PBEsol run on In3N2As [#156] finished: atomic volume = 19 Å³ per atom
r2SCAN run on ThBeB2O6 [#4] finished: atomic volume = 9 Å³ per atom
PBEsol run on ZnMg5Hg2S4Te4 [#1] finished: atomic volume = 27 Å³ per atom
PBE run on Sr9Ag2As2S7 [#166] finished: atomic volume = 27 Å³ per atom
PBEsol run on zinc-blende AlP [F-43m], +1% uniaxial strain along [111] finished: atomic volume = 21 Å³ per atom
r2SCAN run on VOs [Pm-3m], no spin finished: atomic volume = 14 Å³ per atom
r2SCAN+rVV10 run on Li3TcO5 [P-1] finished: atomic volume = 11 Å³ per atom
PBEsol run on BAlP2 [P3m1] finished: atomic volume = 16 Å³ per atom
PBE run on B2 AuY finished: atomic volume = 23 Å³ per atom [measured: volume = 22.54 Å³/atom (diffraction)]
MACE-MPA-0 (machine-learned potential) run on rocksalt SrS, under uniaxial strain of -1% in the [001] direction finished: atomic volume = 28 Å³ per atom [measured: unstrained SrS (Fm-3m): volume = 27.14 Å³/atom (diffraction)]
r2SCAN+rVV10 run on Bi3O2SCl3 [#99] finished: atomic volume = 22 Å³ per atom
PET-OMAD-S (machine-learned potential) run on rutile SnO2 [P42/mnm], started as rutile finished: atomic volume = 12 Å³ per atom [measured: volume = 11.92 Å³/atom (diffraction)]